First-principles data

CaYO(BO$_{3}$) in No. 62 was studied in DFT (r2SCAN), where its energy above hull (E$_{hull}$) equals 0.0 meV/atom, its atomisation energy per atom equals 6.78 eV/atom and its ρ equals 3.77 g/cm^3.

Within DFT (r2SCAN), SrYMgIn in P4mm is found to have a mean atoms-in-molecules (AIM) basin volume for Sr of 23.0 Å³, a mean atoms-in-molecules (AIM) basin volume for Y of 21.8 Å³, a mean atoms-in-molecules (AIM) basin volume for Mg of 33.9 Å³ and a mean atoms-in-molecules (AIM) basin volume for In of 43.8 Å³.

Within r²SCAN+rVV10 shifted to the HSE06 gap, Ca$_{8}$As$_{5}$I in No. 82 is found to have a calculated optical absorption onset relative to E$_{g}$ of 0.21 eV, a direct absorption edge (α = 10 μm⁻¹) of 2.66 eV, a direct absorption coefficient at 589 nm of 0.00 per μm and a maximum theoretical PV efficiency for a 0.5-micrometer-thick absorber (direct absorption only) of 12.7 %.

Within DFT (r2SCAN), Ca$_{2}$Pt$_{3}$O$_{8}$ (calcium platinum oxide) in No. 166 (at 600 kelvin) is found to have a median group speed of heat-carrying modes in the direction of best heat conduction of 2.3 km s⁻¹ and a median phonon scattering time for heat-carrying modes in the direction of best heat conduction of 13 ps.

AgBeAlSe$_{3}$ (silver beryllium aluminum selenide) in No. 4 was studied in r²SCAN+rVV10, where its average volume per atom equals 21.7 A^3/atom.

Within DFT (r2SCAN), Y3P2Se in P-3m1 is found to have a plasma frequency ω$_{p}$ of 3.77 eV, an rms band velocity at the Fermi level of 7.80 ×10⁵ m/s, an interconnect figure of merit ρλ of 27.3 ×10⁻¹⁶ Ω m², a minimum plasma frequency of 2.58 eV, a highest plasma frequency ω$_{p}$ in any direction of 4.24 eV and a resistivity scaling figure of merit ρλ for the best axis of 21.7 ×10⁻¹⁶ Ω m².

CrAsS in No. 29 was studied in DFT (r2SCAN), where its magnetic moment per atom equals 1.00 Bohr magnetons per atom.

S vacancy in YGaS3 in Ama2 (site 4b at 0.25 0.07 0.71, in the growth that favours it most) was studied in r²SCAN+rVV10 with HSE06 band edges, where its E$_{form}$ at the VBM (q = +2) equals -1.15 eV, its E$_{form}$ at the VBM (q = +1) equals 0.72 eV, its E$_{form}$ at the VBM (q = 0) equals 2.34 eV, its E$_{form}$ at the VBM (q = -1) equals 4.55 eV and its E$_{form}$ at the VBM (q = -2) equals 6.91 eV.

Within dielectric-dependent PBE0, a-BGaO$_{3}$/GaN (remark: a learned potential made the glass) is found to have a calculated band gap of the dielectric of 6.940 eV.

Within DFT (r2SCAN), LiMg$_{2}$ReN$_{4}$ (lithium magnesium rhenium nitride) in No. 31 (at 600 kelvin) is found to have a third- to second-order force ratio F$_{3}$/F$_{2}$ in percent at classical thermal displacements of 21, a percent of heat-carrying phonon scattering due to four-phonon processes of 8 and a percent of lattice heat conduction due to interband phonon tunneling of 6.

intermetallic EuRuGa in No. 129 was studied in DFT (r2SCAN), where its DOS at E$_{F}$ equals 1.11 per eV per atom.

Within r²SCAN+U, Ba$_{4}$Cu$_{6}$F$_{19}$ (barium copper fluoride) in No. 197 is found to have a Cu–F nearest-neighbor distance of 1.92 Å and a Ba–F nearest-neighbor distance of 2.69 Å.

Within DFT (r2SCAN), Ti12TaSn3 in Pmmm is found to have a fractional change in magnetic moment per fractional change in volume of 2.15 and a bulk modulus (K) of 116 GPa.

Within DFT (r2SCAN), Ac2ScInO6 in P21/c is found to have an abs(C$_{Q}$) for In of 22.3 MHz, a highest nuclear quadrupole resonance frequency of indium of 3.57 MHz, an electric field gradient V$_{zz}$ at Ac of -25.7 ×10²¹ V/m² and an asymmetry parameter of the electric field gradient at Ac of 0.22.

Within SG4, PdPbF$_{6}$ (palladium lead fluoride) in No. 148 ((0001) biaxial strain, ε = -2%) is found to have an average ε$_{∞}$ of 3.852 and a mean long-wavelength refractive index of 1.963.

Free holes in PbTi(PO$_{4}$)$_{2}$ in No. 15 was studied in HSE06 with spin–orbit coupling, where its Seebeck coefficient (1e+18 cm⁻³ doping, 900 K) equals 796 μV/K, its Seebeck coefficient (1e+19 cm⁻³ doping, 900 K) equals 598 μV/K, its Seebeck coefficient (1e+20 cm⁻³ doping, 900 K) equals 399 μV/K and its Seebeck coefficient (1e+21 cm⁻³ doping, 900 K) equals 196 μV/K.

Within DFT (r2SCAN), PbCdSn2Se4 in C2/m is found to have an average volume per atom of 27.0 A^3/atom.

Within DFT (r2SCAN), Ba$_{3}$Tc$_{2}$O$_{9}$ (barium technetium oxide) in No. 166 is found to have a technetium site moment of 0.48 Bohr magnetons.

BaLaAgS$_{3}$ (barium lanthanum silver sulfide) in No. 62 was studied in r²SCAN+rVV10, where its mean Ag on-site force constant equals 69 N/m, its mean Ba on-site force constant equals 62 N/m, its mean La on-site force constant equals 126 N/m and its mean S on-site force constant equals 90 N/m.

Within DFT (r2SCAN), CsPb(HF2)3 in R-3 is found to have a H–F nearest-neighbor distance of 1.14 Å, a Pb–F nearest-neighbor distance of 2.47 Å and a Cs–F nearest-neighbor distance of 3.30 Å.

GaGeO$_{3}$ in No. 162 (-3.6% strain along the [11$\bar{2}$0] axis, no transverse cell relaxation) was studied in DFT-LDA, where its E$_{strained}$ − E$_{unstrained}$ equals 14.61 meV/atom and its σ (uniaxial, tension positive) equals -10.95 GPa.

Electrons in TlClO3 in R3m was studied in r²SCAN with spin–orbit coupling, where its Seebeck coefficient (1e+18 cm⁻³ doping, 900 K) equals -782 μV/K, its Seebeck coefficient (1e+19 cm⁻³ doping, 900 K) equals -584 μV/K, its Seebeck coefficient (1e+20 cm⁻³ doping, 900 K) equals -386 μV/K and its Seebeck coefficient (1e+21 cm⁻³ doping, 900 K) equals -195 μV/K.

Within DFT (r2SCAN), uvarovite garnet Ca$_{3}$Cr$_{2}$Si$_{3}$O$_{12}$ is found to have an average volume per atom of 10.8 A^3/atom. In experiments on Ca3Cr2Si3O12 (Ia-3d), the volume is 10.79 Å³/atom (diffraction).

intermetallic CaSc$_{2}$Pt$_{3}$ in No. 123 was studied in MACE-MPA-0 (machine-learned potential), where its average volume per atom equals 19.1 A^3/atom.